First-principles data

MACE-MPA-0 (machine-learned potential) run on ordered In0.5Al0.5P0.25Sb0.75 in Cmm2, #35 finished: bulk modulus K = 51 GPa
DFT (r2SCAN) run on BaCuScSeS2 in Cmcm, #63 finished: shear modulus = 19.2 GPa, modulus of elasticity in tension = 51.7 GPa, Poisson's coefficient ν = 0.35, ρ = 4.76 g/cm³, bulk modulus (K) = 57.1 GPa, universal anisotropy index (5G_V/GR + KV/KR − 6) = 27
hybrid DFT (HSE06) run on MgCd2Se3 in P-3m1 finished: a-axis length = 3.972 Å, c-axis lattice parameter = 9.731 Å, ρ = 6.071 g/cm³, mean nearest-neighbour distance = 2.794 Å, minimum nearest-neighbour distance = 2.757 Å
DFT (r2SCAN) run on IrSi on ZnTe(001) finished: interface energy E_int = 1.44 J m⁻²
r²SCAN+rVV10 run on PtGeS3 in C2/m, #12, at T = 300 K finished: 3rd-order/2nd-order force ratio in percent for thermal displacements with classical statistics = 15, % of heat-carrying phonon scattering from 4ph processes = 11, Wigner coherence term as a percentage of total κL = 0.00
r²SCAN+rVV10 with HSE06 band edges run on Cd3BeSe4 in P-43m, Be vacancy finished: number of unpaired spins in charge state +2 = 0.00, number of unpaired spins in charge state -1 = 1, number of unpaired spins in charge state -2 = 0.00
MS2 run on CsTa3O6(SeO3)2 in P-3m1, #164 finished: mean atomic volume = 15.9 Å3/atom; vs experiment: volume 15.47 Å³/atom (293 K, diffraction)
DFT (r2SCAN) run on Ba3Cu2O4F2 in I4/mmm, #139, at T = 300 K finished: median mean free path of heat carriers = 7.3 nm, median vg of heat-carrying phonons = 2.5 km s⁻¹, median lifetime of the phonons responsible for heat conduction = 4.2 ps
DFT (r2SCAN) run on Zr6Co2Sn in Immm, #71 finished: DOS(EF) = 0.99 per eV per atom
r²SCAN+U run on CsK2VF6 in P2_1/c, #14 finished: absolute difference between majority- and minority-spin VBM energies = 3.46 eV, fully spin-polarised energy range at the bottom of the conduction band = 1.24 eV
DFT (r2SCAN) run on EuPtSi in P2_13, #198 finished: highest phonon frequency ω_max = 406 cm-1, first moment of the normalized phonon density of states = 167 cm-1, θD (from mean phonon frequency) = 321 K, widest gap in the phonon density of states = 161 cm-1, zero-point vibrational energy = 31.1 meV/atom, specific heat at constant volume at 298 K = 0.184 kJ/(kg K)
DFT (r2SCAN) run on L11-ordered AuCu finished: transverse elastic wave velocity in the polycrystal = 1.462 km s⁻¹, θD from the mean sound velocity = 200.4 K
hybrid DFT (HSE06) run on Rb2EuNb2O7 in I4/mmm, #139 finished: calculated band-gap energy = 0.08 eV
r²SCAN+U+rVV10 run on CoSeO3·H2O in P2_1/c, #14 finished: mean atomic volume = 10.8 Å3/atom
DFT (r2SCAN) run on Pd9In2Te in P4/mmm, #123 finished: DOS at EF with SOC = 0.47 per eV per atom
DFT (r2SCAN) run on Na5HfAs3 in P2_1/c, #14 finished: average Bader volume per Na atom = 10.7 Å3, average Bader volume per Hf atom = 17.4 Å3, average Bader volume per As atom = 49.3 Å3